Calculated properties

[r2SCAN meta-GGA] γ-tin(IV) nitride, (111) face, a half-occupied layer of Sn termination above Sn and 3 N: outward displacement of the outermost Sn atoms relative to the slab centre = 0.21 Å
[DFT (PBEsol)] tetragonal Ti2Rh [I4/mmm]: minimum optical phonon frequency ω_min at the Γ point (imaginary modes negative) = 176.8 1/cm
[HSE06 hybrid DFT] monoclinic FeAl2Br8 [C2/m]: magnitude of the largest Fe magnetic moment within atomic spheres = 3.65 μ_B
[r2SCAN meta-GGA] tetragonal Zr5Ag [P4/mmm]: real permittivity ε′ at 633 nm = -8.2, Im(ε) at 633 nm = 22
[r2SCAN meta-GGA] trigonal Ba2H3Br [P-3m1]: lattice parameter a = 4.457 Å, c-axis lattice parameter = 7.623 Å, ρ = 4.528 g/cc, avg. NN distance rNN = 2.777 Å; vs expt.: a = 4.449, c = 7.545 Å (diffraction)
[r2SCAN meta-GGA] monoclinic Cr2TiS4 [C2/m], (001) face, Cr termination above S: E_vac − EF = 3.74 eV
[r2SCAN meta-GGA] YbCd2P2 [P-3m1]: volume per atom = 21.8 Å³ per atom
[HSE06 hybrid DFT] rhombohedral ZnIn2SnO6 [R3]: calculated smallest direct gap = 3.05 eV, calculated band-gap energy (incl. SOC) = 3.02 eV
[HSE06 hybrid DFT] tetragonal InAl4P5 [I-4], (100) face, film thickness 8.8 Å: surface ionization energy = 6.05 eV
[PBEsol+D3] monoclinic InGaPSb [Cm], (010) face, film thickness 8.5 Å: surface ionization energy = 4.86 eV
[r2SCAN meta-GGA] cubic Ta6FeGa [Pm-3]: rigidity modulus = 95.8 GPa, E-modulus = 246 GPa, Poisson's ratio ν = 0.29, ρ = 15 g/cc, bulk modulus B = 192 GPa, universal anisotropy index A^U = 0.51
[DFT (PBEsol)] orthorhombic In2BAl2Sb5 [Imm2] (remark: without LO-TO splitting): highest phonon wavenumber at q = 0 (without LO–TO splitting) = 539 1/cm
[r2SCAN meta-GGA] melt-quenched amorphous Si0.49C0.51 (2.469 g/cc) (remark: a learned potential made the glass): static relative permittivity εr = 11.075
[r2SCAN+rVV10 with HSE06 band edges] orthorhombic scandium(III) telluride [Fddd], interstitial Sc, under the most favorable growth conditions for the defect (remark: further charges may be stable): E_form (EF at midgap) = 0.01 eV
[r2SCAN meta-GGA] orthorhombic LaRhIn4 [Pmma]: calculated Eg = 0.00 eV
[r2SCAN meta-GGA] LiCu2Si [Fm-3m]: unscreened Drude plasma energy = 7.76 eV, lowest plasmon frequency = 2.10 eV, width of the transparent region above the plasmon frequency = 0.00 eV, −Re(ε)/Im(ε) at a wavelength of 633 nm = 1.7, fraction of incident sunlight absorbed by an opaque specimen = 30 %, daylight transmission at 10 nm thickness = 71 %